DFT results

- MgCuSi₂P₄ (I4̄): r2SCAN meta-GGA energy above hull 86 meV/atom, cohesive energy 3.86 eV/atom, states at Fermi level 0.60 per eV per atom, unenhanced Sommerfeld coefficient 11.28 mJ/(mol K²), density 2.88 g/cm³
- Tl₅Ce₂F₁₂ (C2/m): r²SCAN+U energy above hull 26 meV/atom, states at Fermi level 0.53 per eV per atom, unenhanced Sommerfeld coefficient 23.6 mJ/(mol K²), density 6.75 g/cm³, states at Fermi level with spin-orbit coupling 0.53 per eV per atom
- CaFeAuP (P4/nmm): r2SCAN meta-GGA energy above hull 28 meV/atom, cohesive energy 4.12 eV/atom, states at Fermi level 0.38 per eV per atom, unenhanced Sommerfeld coefficient 3.60 mJ/(mol K²), density 7.18 g/cm³, formation energy with spin-orbit coupling -0.737 eV/atom
- Ni4GaSi (Pmc21): r2SCAN meta-GGA energy above hull 0.0 meV/atom, cohesive energy 4.79 eV/atom, states at Fermi level 0.34 per eV per atom, unenhanced Sommerfeld coefficient 4.86 mJ/(mol K²), density 8.36 g/cm³
- Ca₄Ag₃ (R3̄m): r2SCAN meta-GGA energy above hull 64 meV/atom, cohesive energy 2.63 eV/atom, states at Fermi level 0.91 per eV per atom, unenhanced Sommerfeld coefficient 14.98 mJ/(mol K²), density 4.05 g/cm³
- Sc3AgC (I4/mcm): r2SCAN meta-GGA energy above hull 0.0 meV/atom, cohesive energy 4.99 eV/atom, states at Fermi level 0.96 per eV per atom, unenhanced Sommerfeld coefficient 11.35 mJ/(mol K²), density 4.64 g/cm³
- LaY₂Ga₄ (Immm): r2SCAN meta-GGA energy above hull 7 meV/atom, cohesive energy 4.14 eV/atom, states at Fermi level 0.54 per eV per atom, unenhanced Sommerfeld coefficient 8.96 mJ/(mol K²), density 5.90 g/cm³
- Y₂NS (R3m): r2SCAN meta-GGA energy above hull 67 meV/atom, cohesive energy 6.04 eV/atom, states at Fermi level 0.26 per eV per atom, unenhanced Sommerfeld coefficient 2.44 mJ/(mol K²), density 5.16 g/cm³
- Cs2In7Bi (P-4m2): r2SCAN meta-GGA energy above hull 22 meV/atom, cohesive energy 2.29 eV/atom, states at Fermi level 0.40 per eV per atom, unenhanced Sommerfeld coefficient 9.4 mJ/(mol K²), density 6.28 g/cm³, formation energy with spin-orbit coupling -0.251 eV/atom
- Y₃Au₂Al₄ (C2/m): r2SCAN meta-GGA energy above hull 35 meV/atom, cohesive energy 4.48 eV/atom, states at Fermi level 0.38 per eV per atom, unenhanced Sommerfeld coefficient 8.10 mJ/(mol K²), density 6.68 g/cm³, formation energy with spin-orbit coupling -0.769 eV/atom
- Cs₄KMn₃Br₁₂ (Im3̄m): r²SCAN+U+rVV10 energy above hull 36 meV/atom, states at Fermi level 0.32 per eV per atom, unenhanced Sommerfeld coefficient 15.2 mJ/(mol K²), density 4.26 g/cm³
- Cr₂TaS₆ (C2/m): r²SCAN+rVV10 energy above hull 64 meV/atom, cohesive energy 4.76 eV/atom, states at Fermi level 0.30 per eV per atom, unenhanced Sommerfeld coefficient 6.39 mJ/(mol K²), density 4.60 g/cm³, formation energy with spin-orbit coupling -0.952 eV/atom
- BaZnBi₂ (P4/nmm): r²SCAN+rVV10 energy above hull 3 meV/atom, cohesive energy 2.87 eV/atom, states at Fermi level 0.15 per eV per atom, unenhanced Sommerfeld coefficient 1.40 mJ/(mol K²), density 8.14 g/cm³, formation energy with spin-orbit coupling -0.613 eV/atom; vs observed: BaZnBi2 (I4/mmm): Sommerfeld coefficient 0.48 mJ/(mol K²) (at a low temperature, from the heat capacity, on a single crystal); BaZnBi2 (SrZnBi2 type, I4/mmm): density 7.98 g/cm³ (single crystal, X-ray density, X-ray diffraction)
- Ti₂TaAu (P4/mmm): r2SCAN meta-GGA energy above hull 61 meV/atom, cohesive energy 5.44 eV/atom, states at Fermi level 0.93 per eV per atom, unenhanced Sommerfeld coefficient 8.80 mJ/(mol K²), density 11.57 g/cm³, formation energy with spin-orbit coupling -0.282 eV/atom
- Sc₂MgC (P6₃/mmc): r2SCAN meta-GGA energy above hull 8 meV/atom, cohesive energy 4.79 eV/atom, states at Fermi level 0.37 per eV per atom, unenhanced Sommerfeld coefficient 3.48 mJ/(mol K²), density 2.70 g/cm³
- Ba₄LaSn₃O₁₂ (Im3̄m): r2SCAN meta-GGA energy above hull 74 meV/atom, cohesive energy 5.34 eV/atom, states at Fermi level 0.46 per eV per atom, unenhanced Sommerfeld coefficient 21.8 mJ/(mol K²), density 6.60 g/cm³, formation energy with spin-orbit coupling -2.541 eV/atom
- FeTaTe₂ (P2₁/c): r²SCAN+rVV10 energy above hull 48 meV/atom, cohesive energy 4.84 eV/atom, states at Fermi level 0.21 per eV per atom, unenhanced Sommerfeld coefficient 2.04 mJ/(mol K²), density 8.68 g/cm³, formation energy with spin-orbit coupling -0.268 eV/atom
- BaPt (P6₃/mmc): r2SCAN meta-GGA energy above hull 0.0 meV/atom, cohesive energy 4.75 eV/atom, states at Fermi level 0.25 per eV per atom, unenhanced Sommerfeld coefficient 1.16 mJ/(mol K²), density 9.05 g/cm³, formation energy with spin-orbit coupling -0.841 eV/atom
- Nb3V8Al (P3m1): r2SCAN meta-GGA energy above hull 108 meV/atom, cohesive energy 5.06 eV/atom, states at Fermi level 1.11 per eV per atom, unenhanced Sommerfeld coefficient 31.6 mJ/(mol K²), density 6.65 g/cm³
- SrNi₂AsP (I4mm): r2SCAN meta-GGA energy above hull 62 meV/atom, cohesive energy 4.27 eV/atom, states at Fermi level 0.61 per eV per atom, unenhanced Sommerfeld coefficient 7.20 mJ/(mol K²), density 5.89 g/cm³
- Gd2YMg3AuGa2 (Amm2): r2SCAN meta-GGA energy above hull 0.0 meV/atom, cohesive energy 3.56 eV/atom, states at Fermi level 0.38 per eV per atom, unenhanced Sommerfeld coefficient 8.01 mJ/(mol K²), density 6.58 g/cm³, formation energy with spin-orbit coupling -0.637 eV/atom
- Pd2Se (C2/c): r2SCAN meta-GGA energy above hull 103 meV/atom, cohesive energy 3.75 eV/atom, states at Fermi level 0.53 per eV per atom, unenhanced Sommerfeld coefficient 3.75 mJ/(mol K²), density 9.78 g/cm³
- Zr₃Co₄Ge₂Si₂ (Immm): r2SCAN meta-GGA energy above hull 0.0 meV/atom, cohesive energy 5.55 eV/atom, states at Fermi level 0.41 per eV per atom, unenhanced Sommerfeld coefficient 10.7 mJ/(mol K²), density 7.39 g/cm³
- Sc₂RuGe (P4/mmm): r2SCAN meta-GGA energy above hull 110 meV/atom, cohesive energy 5.25 eV/atom, states at Fermi level 0.42 per eV per atom, unenhanced Sommerfeld coefficient 3.92 mJ/(mol K²), density 6.35 g/cm³